Calculated properties

At the r²SCAN+rVV10 level, 2H-InSe (No. 194) shows a r2SCAN phonon thermal conductivity in the a direction at 300 K from Boltzmann transport theory of 12.07 W/m·K, a lattice contribution to the thermal conductivity along b at 300 K (Boltzmann transport, r2SCAN meta-GGA) of 12.07 W/m·K, a c-axis κ_lat at 300 K from first-principles Boltzmann transport (r²SCAN) of 1.61 W/m·K, a κ-weighted median phonon MFP (r2SCAN, BTE, 300 K) of 95.5 nm, an average lattice thermal conductivity κL at 300 K without isotope scattering (Boltzmann transport equation, r2SCAN) of 8.75 W/m·K and a four-phonon scattering fraction for heat-carrying modes at 300 K from the Boltzmann transport equation with r2SCAN of 16.8 %. Experimentally, InSe (R3m) has a thermal conductivity of 0.76 W/(m K) (along c, 295 K, time-domain thermoreflectance). Experimentally, InSe (γ, R3m) has a thermal conductivity of 10.42 W/(m K) (in the basal plane).
At the r²SCAN+rVV10 level, ordered CaTe0.75S0.25 (No. 160) shows a r2SCAN phonon thermal conductivity in the a direction at 300 K from Boltzmann transport theory of 1.74 W/m·K, a lattice contribution to the thermal conductivity along b at 300 K (Boltzmann transport, r2SCAN meta-GGA) of 1.74 W/m·K, a c-axis κ_lat at 300 K from first-principles Boltzmann transport (r²SCAN) of 0.57 W/m·K, a κ-weighted median phonon MFP (r2SCAN, BTE, 300 K) of 7.6 nm, an average lattice thermal conductivity κL at 300 K without isotope scattering (Boltzmann transport equation, r2SCAN) of 1.36 W/m·K and a four-phonon scattering fraction for heat-carrying modes at 300 K from the Boltzmann transport equation with r2SCAN of 15.2 %.
At the r²SCAN level, chalcopyrite BeGeP2 shows a r2SCAN phonon thermal conductivity in the a direction at 300 K from Boltzmann transport theory of 66.38 W/m·K, a lattice contribution to the thermal conductivity along b at 300 K (Boltzmann transport, r2SCAN meta-GGA) of 66.38 W/m·K, a c-axis κ_lat at 300 K from first-principles Boltzmann transport (r²SCAN) of 69.99 W/m·K, a κ-weighted median phonon MFP (r2SCAN, BTE, 300 K) of 520.1 nm, an average lattice thermal conductivity κL at 300 K without isotope scattering (Boltzmann transport equation, r2SCAN) of 80.74 W/m·K and a four-phonon scattering fraction for heat-carrying modes at 300 K from the Boltzmann transport equation with r2SCAN of 5.0 %.
At the r²SCAN+rVV10 level, matlockite-type BiClO shows a r2SCAN phonon thermal conductivity in the a direction at 300 K from Boltzmann transport theory of 5.30 W/m·K, a lattice contribution to the thermal conductivity along b at 300 K (Boltzmann transport, r2SCAN meta-GGA) of 5.30 W/m·K, a c-axis κ_lat at 300 K from first-principles Boltzmann transport (r²SCAN) of 1.41 W/m·K, a κ-weighted median phonon MFP (r2SCAN, BTE, 300 K) of 13.1 nm, an average lattice thermal conductivity κL at 300 K without isotope scattering (Boltzmann transport equation, r2SCAN) of 4.04 W/m·K and a four-phonon scattering fraction for heat-carrying modes at 300 K from the Boltzmann transport equation with r2SCAN of 9.2 %. When it is measured, the thermal conductivity is 1.2 W/(m K) (polycrystal, in the basal plane, 295 K).
At the r²SCAN level, BeCdSb4Si2 (No. 82) shows a r2SCAN phonon thermal conductivity in the a direction at 300 K from Boltzmann transport theory of 16.13 W/m·K, a lattice contribution to the thermal conductivity along b at 300 K (Boltzmann transport, r2SCAN meta-GGA) of 16.13 W/m·K, a c-axis κ_lat at 300 K from first-principles Boltzmann transport (r²SCAN) of 12.55 W/m·K, a κ-weighted median phonon MFP (r2SCAN, BTE, 300 K) of 309.6 nm, an average lattice thermal conductivity κL at 300 K without isotope scattering (Boltzmann transport equation, r2SCAN) of 15.40 W/m·K and a four-phonon scattering fraction for heat-carrying modes at 300 K from the Boltzmann transport equation with r2SCAN of 11.8 %.
According to r²SCAN, Ga7AlAs8 (F-43m) has a r2SCAN phonon thermal conductivity in the a direction at 300 K from Boltzmann transport theory of 33.20 W/m·K, a lattice contribution to the thermal conductivity along b at 300 K (Boltzmann transport, r2SCAN meta-GGA) of 33.20 W/m·K, a c-axis κ_lat at 300 K from first-principles Boltzmann transport (r²SCAN) of 33.20 W/m·K, a κ-weighted median phonon MFP (r2SCAN, BTE, 300 K) of 327.1 nm, an average lattice thermal conductivity κL at 300 K without isotope scattering (Boltzmann transport equation, r2SCAN) of 34.06 W/m·K and a four-phonon scattering fraction for heat-carrying modes at 300 K from the Boltzmann transport equation with r2SCAN of 9.0 %.
At the r²SCAN level, SrSiN2 (P21/c) shows a r2SCAN phonon thermal conductivity in the a direction at 300 K from Boltzmann transport theory of 3.57 W/m·K, a lattice contribution to the thermal conductivity along b at 300 K (Boltzmann transport, r2SCAN meta-GGA) of 4.37 W/m·K, a c-axis κ_lat at 300 K from first-principles Boltzmann transport (r²SCAN) of 5.43 W/m·K, a κ-weighted median phonon MFP (r2SCAN, BTE, 300 K) of 5.5 nm, an average lattice thermal conductivity κL at 300 K without isotope scattering (Boltzmann transport equation, r2SCAN) of 4.30 W/m·K and a four-phonon scattering fraction for heat-carrying modes at 300 K from the Boltzmann transport equation with r2SCAN of 10.2 %.
According to r²SCAN+rVV10, P2Se6Sn2 (No. 7) has a r2SCAN phonon thermal conductivity in the a direction at 300 K from Boltzmann transport theory of 0.66 W/m·K, a lattice contribution to the thermal conductivity along b at 300 K (Boltzmann transport, r2SCAN meta-GGA) of 0.52 W/m·K, a c-axis κ_lat at 300 K from first-principles Boltzmann transport (r²SCAN) of 0.61 W/m·K, a κ-weighted median phonon MFP (r2SCAN, BTE, 300 K) of 20.9 nm, an average lattice thermal conductivity κL at 300 K without isotope scattering (Boltzmann transport equation, r2SCAN) of 0.60 W/m·K and a four-phonon scattering fraction for heat-carrying modes at 300 K from the Boltzmann transport equation with r2SCAN of 9.9 %.
At the r²SCAN+rVV10 level, GeP2Se2Zn3 (No. 122) shows a r2SCAN phonon thermal conductivity in the a direction at 300 K from Boltzmann transport theory of 10.79 W/m·K, a lattice contribution to the thermal conductivity along b at 300 K (Boltzmann transport, r2SCAN meta-GGA) of 10.79 W/m·K, a c-axis κ_lat at 300 K from first-principles Boltzmann transport (r²SCAN) of 9.40 W/m·K, a κ-weighted median phonon MFP (r2SCAN, BTE, 300 K) of 416.0 nm, an average lattice thermal conductivity κL at 300 K without isotope scattering (Boltzmann transport equation, r2SCAN) of 10.57 W/m·K and a four-phonon scattering fraction for heat-carrying modes at 300 K from the Boltzmann transport equation with r2SCAN of 7.9 %.
According to r²SCAN, CuErO2 (No. 166) has a r2SCAN phonon thermal conductivity in the a direction at 300 K from Boltzmann transport theory of 19.17 W/m·K, a lattice contribution to the thermal conductivity along b at 300 K (Boltzmann transport, r2SCAN meta-GGA) of 19.17 W/m·K, a c-axis κ_lat at 300 K from first-principles Boltzmann transport (r²SCAN) of 21.00 W/m·K, a κ-weighted median phonon MFP (r2SCAN, BTE, 300 K) of 155.1 nm, an average lattice thermal conductivity κL at 300 K without isotope scattering (Boltzmann transport equation, r2SCAN) of 20.13 W/m·K and a four-phonon scattering fraction for heat-carrying modes at 300 K from the Boltzmann transport equation with r2SCAN of 16.6 %.
At the r²SCAN+rVV10 level, AsGeIrPtS2 (No. 29) shows a r2SCAN phonon thermal conductivity in the a direction at 300 K from Boltzmann transport theory of 27.65 W/m·K, a lattice contribution to the thermal conductivity along b at 300 K (Boltzmann transport, r2SCAN meta-GGA) of 21.32 W/m·K, a c-axis κ_lat at 300 K from first-principles Boltzmann transport (r²SCAN) of 29.58 W/m·K, a κ-weighted median phonon MFP (r2SCAN, BTE, 300 K) of 190.2 nm, an average lattice thermal conductivity κL at 300 K without isotope scattering (Boltzmann transport equation, r2SCAN) of 26.82 W/m·K and a four-phonon scattering fraction for heat-carrying modes at 300 K from the Boltzmann transport equation with r2SCAN of 2.3 %.
At the r²SCAN level, O2SnZn (No. 12) shows a r2SCAN phonon thermal conductivity in the a direction at 300 K from Boltzmann transport theory of 0.84 W/m·K, a lattice contribution to the thermal conductivity along b at 300 K (Boltzmann transport, r2SCAN meta-GGA) of 3.32 W/m·K, a c-axis κ_lat at 300 K from first-principles Boltzmann transport (r²SCAN) of 1.27 W/m·K, a κ-weighted median phonon MFP (r2SCAN, BTE, 300 K) of 8.7 nm, an average lattice thermal conductivity κL at 300 K without isotope scattering (Boltzmann transport equation, r2SCAN) of 2.05 W/m·K and a four-phonon scattering fraction for heat-carrying modes at 300 K from the Boltzmann transport equation with r2SCAN of 23.4 %.
At the r²SCAN level, Ba2O5Sc2 (No. 55) shows a r2SCAN phonon thermal conductivity in the a direction at 300 K from Boltzmann transport theory of 4.75 W/m·K, a lattice contribution to the thermal conductivity along b at 300 K (Boltzmann transport, r2SCAN meta-GGA) of 3.85 W/m·K, a c-axis κ_lat at 300 K from first-principles Boltzmann transport (r²SCAN) of 3.98 W/m·K, a κ-weighted median phonon MFP (r2SCAN, BTE, 300 K) of 28.0 nm, an average lattice thermal conductivity κL at 300 K without isotope scattering (Boltzmann transport equation, r2SCAN) of 4.20 W/m·K and a four-phonon scattering fraction for heat-carrying modes at 300 K from the Boltzmann transport equation with r2SCAN of 5.0 %.
According to r²SCAN, ordered MgSn0.5Ge0.5N2 (No. 31) has a r2SCAN phonon thermal conductivity in the a direction at 300 K from Boltzmann transport theory of 58.99 W/m·K, a lattice contribution to the thermal conductivity along b at 300 K (Boltzmann transport, r2SCAN meta-GGA) of 42.26 W/m·K, a c-axis κ_lat at 300 K from first-principles Boltzmann transport (r²SCAN) of 54.98 W/m·K, a κ-weighted median phonon MFP (r2SCAN, BTE, 300 K) of 390.2 nm, an average lattice thermal conductivity κL at 300 K without isotope scattering (Boltzmann transport equation, r2SCAN) of 57.51 W/m·K and a four-phonon scattering fraction for heat-carrying modes at 300 K from the Boltzmann transport equation with r2SCAN of 2.1 %.
According to r²SCAN, O4Sm2Sr (No. 227) has a r2SCAN phonon thermal conductivity in the a direction at 300 K from Boltzmann transport theory of 11.65 W/m·K, a lattice contribution to the thermal conductivity along b at 300 K (Boltzmann transport, r2SCAN meta-GGA) of 11.65 W/m·K, a c-axis κ_lat at 300 K from first-principles Boltzmann transport (r²SCAN) of 11.65 W/m·K, a κ-weighted median phonon MFP (r2SCAN, BTE, 300 K) of 136.2 nm, an average lattice thermal conductivity κL at 300 K without isotope scattering (Boltzmann transport equation, r2SCAN) of 11.87 W/m·K and a four-phonon scattering fraction for heat-carrying modes at 300 K from the Boltzmann transport equation with r2SCAN of 4.0 %.
At the r²SCAN level, CaO3Si (No. 15) shows a r2SCAN phonon thermal conductivity in the a direction at 300 K from Boltzmann transport theory of 3.09 W/m·K, a lattice contribution to the thermal conductivity along b at 300 K (Boltzmann transport, r2SCAN meta-GGA) of 2.58 W/m·K, a c-axis κ_lat at 300 K from first-principles Boltzmann transport (r²SCAN) of 5.59 W/m·K, a κ-weighted median phonon MFP (r2SCAN, BTE, 300 K) of 4.8 nm, an average lattice thermal conductivity κL at 300 K without isotope scattering (Boltzmann transport equation, r2SCAN) of 3.80 W/m·K and a four-phonon scattering fraction for heat-carrying modes at 300 K from the Boltzmann transport equation with r2SCAN of 15.5 %. Measurements on CaO3Si (wollastonite, P-1) find a thermal conductivity of 2.5 W/(m K) and a thermal conductivity of 4.03 W/(m K) (polycrystal, 298 K, average over crystal orientations).
According to r²SCAN, CaN2Zr (No. 166) has a r2SCAN phonon thermal conductivity in the a direction at 300 K from Boltzmann transport theory of 14.68 W/m·K, a lattice contribution to the thermal conductivity along b at 300 K (Boltzmann transport, r2SCAN meta-GGA) of 14.68 W/m·K, a c-axis κ_lat at 300 K from first-principles Boltzmann transport (r²SCAN) of 8.62 W/m·K, a κ-weighted median phonon MFP (r2SCAN, BTE, 300 K) of 20.9 nm, an average lattice thermal conductivity κL at 300 K without isotope scattering (Boltzmann transport equation, r2SCAN) of 12.98 W/m·K and a four-phonon scattering fraction for heat-carrying modes at 300 K from the Boltzmann transport equation with r2SCAN of 8.4 %.
According to r²SCAN+rVV10, CaNpO4 (C2/m) (remark: without scattering by spins) has a r2SCAN phonon thermal conductivity in the a direction at 300 K from Boltzmann transport theory of 13.22 W/m·K, a lattice contribution to the thermal conductivity along b at 300 K (Boltzmann transport, r2SCAN meta-GGA) of 8.43 W/m·K, a c-axis κ_lat at 300 K from first-principles Boltzmann transport (r²SCAN) of 8.60 W/m·K, an average lattice thermal conductivity κL at 300 K without isotope scattering (Boltzmann transport equation, r2SCAN) of 9.93 W/m·K and a largest principal value of the r2SCAN BTE lattice thermal conductivity tensor at 300 K of 13.23 W/m·K.